Simulation summary

Within B1WC, Zn₂Cd₂Se₃Te (C2, monoclinic) (under biaxial strain of -1% in the (001) plane) is found to have a theoretical lowest direct band-gap energy E_dir of 1.616 eV.
Within PBEsol+D3(BJ), Bi₂Ba₅OS (P4/mmm, tetragonal) is found to have a theoretical lowest direct band-gap energy E_dir of 0.433 eV.
HgCdMg₂Se₄ (P3m1, trigonal) was studied in HSE06, where its theoretical lowest direct band-gap energy E_dir equals 1.377 eV.
Within HSE06, Cu2CdSiS4 (Pc) is found to have a theoretical lowest direct band-gap energy E_dir of 2.543 eV. In experiments on Cu2CdSiS4 (Pmn21), the optical gap is 2.52 eV (at an unstated temperature, by diffuse reflectance spectroscopy).
Al₃YB₂N₆ (P3m1, trigonal) (under an applied pressure of 10 GPa) was studied in PBE0, where its theoretical lowest direct band-gap energy E_dir equals 3.870 eV.
Within PBEsol, ordered In₀.₅Al₀.₅N (P4̄m2, tetragonal) (under an applied pressure of 6 GPa) is found to have a theoretical lowest direct band-gap energy E_dir of 1.229 eV. When In0.5Al0.5N (alloy, wurtzite, P63mc) is measured, the optical gap is 2.56 eV (film, sputtered on sapphire, degenerate n-type 10^20-10^21 cm-3, Burstein-Moss shifted).
ZnS (P63mc) (+3% biaxial strain in the (0001) plane) was studied in PBEsol+D3(BJ), where its theoretical lowest direct band-gap energy E_dir equals 1.684 eV. In the lab, unstrained ZnS (sphalerite, F-43m) shows a band gap of 3.6 eV (at Γ).
SiGe₅O₁₂ (Cm, monoclinic) (under an applied pressure of 4.5 GPa) was studied in HSE06, where its theoretical lowest direct band-gap energy E_dir equals 5.747 eV.